| Compound | Symmetry | System | Method | Remark | Result | lab value |
|---|---|---|---|---|---|---|
| Mg5Tl2 | Ibam | - | DFT (r2SCAN) | metallic, and in good metals electrons carry most of the heat | bulk over shear modulus 2.22; longitudinal sound speed 3.56 km/s; transverse sound speed 1.89 km/s; mean sound speed 2.11 km/s; Debye temperature 221 K; minimum lattice thermal conductivity 0.51 W/(m K) | Debye temperature 125 K (orthorhombic, resistivity) |
| KSr(CO3)F | P-6m2 | - | GW (G0W0@r²SCAN) | - | computed least direct gap 7.57 eV; quasiparticle weight at valence top 0.81; quasiparticle weight at conduction bottom 0.89; computed band gap with spin-orbit coupling 7.57 eV; computed least direct gap with spin-orbit coupling 7.57 eV | optical gap 6.36 eV (single crystal, UV transmission cut-off wavelength) |
| ZrPu$_{3}$Li$_{4}$S$_{8}$ | No. 166 | - | DFT (r2SCAN) | - | energy of formation -1.9 eV/atom | - |
| glassy Al$_{18.9}$Hf$_{11}$Sc$_{7.9}$O$_{62.2}$ | - | - | r²SCAN+rVV10 | a learned potential made the glass; this method failed its lab check; its conductivities tend to be low | Allen-Feldman thermal conductivity (600 K) 1.25 W/(m K) | - |
| Pu$_{2}$LaF$_{11}$ | No. 72 | - | r²SCAN+U | - | mean Bader charge (La) 2.44 e; mean Bader charge (Pu) 2.84 e; mean Bader charge (F) -0.74 e | - |
| SnBeAg$_{2}$Se$_{4}$ | No. 121 | - | r²SCAN+rVV10 | - | bulk over shear modulus 3.44; longitudinal sound speed 3.81 km/s; transverse sound speed 1.74 km/s; mean sound speed 1.96 km/s; Debye temperature 202 K; minimum lattice thermal conductivity 0.49 W/(m K) | - |
| K2Mg(CO3)2 | R-3m | - | rVV10, Reuss's bound, as under hydrostatic pressure | - | bulk modulus 57 GPa | bulk modulus 57 GPa (single crystal, synchrotron single-crystal XRD in a diamond-anvil cell) |
| alfredopetrovite (Al$_{2}$(SeO$_{3}$)$_{3}$·6H$_{2}$O) | - | - | r²SCAN+rVV10 | - | electrons per atom (filled shells, Al 3p) 0.7; band centre from the valence band top (filled shells, Al 3p) -4.82 eV; electrons per atom (filled shells, H 1s) 0.4; band centre from the valence band top (filled shells, H 1s) -7.06 eV; electrons per atom (filled shells, Se 4p) 2.1; band centre from the valence band top (filled shells, Se 4p) -4.41 eV | - |
| SnTl$_{2}$K$_{2}$Cl$_{6}$ | No. 12 | - | r²SCAN+rVV10 | - | volume 33 Å³/atom | - |
| MgFe$_{3}$P$_{3}$O$_{12}$ | No. 1 | - | r²SCAN+U | - | mean Bader basin volume (Mg) 5.1 Å³; mean Bader basin volume (Fe) 11.6 Å³; mean Bader basin volume (P) 2.8 Å³; mean Bader basin volume (O) 17.3 Å³ | - |
| Bi$_{2}$Pd$_{4}$Sr | - | (001)-oriented film, about 11 Å thick (on the ordered crystal's own axes), with Sb for the outermost Bi | DFT (r2SCAN) | - | density of states within about 0.2 eV of the Fermi level 0.586 states/eV per atom | - |
| Na$_{5}$CmO$_{5}$ | No. 12 | - | DFT (r2SCAN) | - | energy of formation -1.9 eV/atom | - |
| orthorhombic Cu$_{2}$GeTe$_{3}$(010)/cubic PtP$_{2}$(100) | - | - | r²SCAN+rVV10 with HSE06 band edges | this method failed a lab check: a barrier's change between two metals on one substrate | electron barrier 0.98 eV; hole barrier 0.78 eV | - |
| Fe$_{4}$Mn$_{4}$Ca$_{3}$Sr$_{5}$O$_{24}$ | No. 8 | - | r²SCAN+U | - | mean Bader charge (Sr) 1.62 e; mean Bader charge (Ca) 1.63 e; mean Bader charge (Mn) 2.00 e; mean Bader charge (Fe) 1.97 e; mean Bader charge (O) -1.20 e | - |
| GeSnPAs | No. 24 | - | hybrid DFT (HSE06) | doubtful: it includes the strain energy of another functional's geometry | energy of formation 0.2 eV/atom | - |
| HfTa5C6 | C2/m | - | DFT (r2SCAN) | - | elastic constant (C46) 45.3 GPa | - |